Calculated properties

NaLiPbGeBr6 [R3] by PET-OMat-S (machine-learned potential) -> bulk modulus 6 GPa
orthorhombic BeEu₃O₅ [Pnma, no. 62] by DFT-r2SCAN -> electrons per atom (filled shells, Eu 5d) 1.1, band centre from the Fermi level (filled shells, Eu 5d) -3.79 eV, electrons per atom (filled shells, Eu 4f) 6.4, band centre from the Fermi level (filled shells, Eu 4f) -0.88 eV, electrons per atom (filled shells, O 2p) 4.9, band centre from the Fermi level (filled shells, O 2p) -3.37 eV
orthorhombic Fe₃Y₂ [Cmce, no. 64] by DFT-r2SCAN -> resistivity times mean free path along worst axis 86.9 ×10⁻¹⁶ Ω m²
monoclinic NiFe₃As₄ [Pm, no. 6] by r2SCAN + SOC -> spin magnetisation 0.19 T
Sr7H12Cl2 [P-6] by DFT-r2SCAN -> rms displacement along one axis at 298 K (Sr) 0.094 Å, rms displacement along one axis at 298 K (H) 0.161 Å, rms displacement along one axis at 298 K (Cl) 0.112 Å
tetragonal AlAuO₂ [I4̄2d, no. 122] by DFT (LDA) -> volume 12 Å³/atom
monoclinic SnBaK₂Te₄ [P2₁/c, no. 14], temperature: 300 by Boltzmann equation in PET-MAD, on a structure that the potential relaxed and DFT didn't -> mean width of the phonons, as a share of their frequency, at 300 K by the Boltzmann equation in a learned potential 20.79 %
thortveitite-type Mg₂As₂O₇, -1% uniaxial strain parallel to [010] by DFT-r2SCAN -> lattice constant a 6.546 Å, lattice constant b 8.452 Å, lattice constant c 4.801 Å, density 3.986 g/cm³, mean distance to the nearest neighbour 1.750 Å, shortest distance from O to its first shell of neighbours 1.680 Å; vs experiment: Mg2As2O7 (C2/m): a = 6.567, b = 8.524, c = 4.739 Å (X-ray diffraction, on the paper's own axes); unstrained Mg2As2O7 (thortveitite type, C2/m): density 4.004 g/cm³ (X-ray density)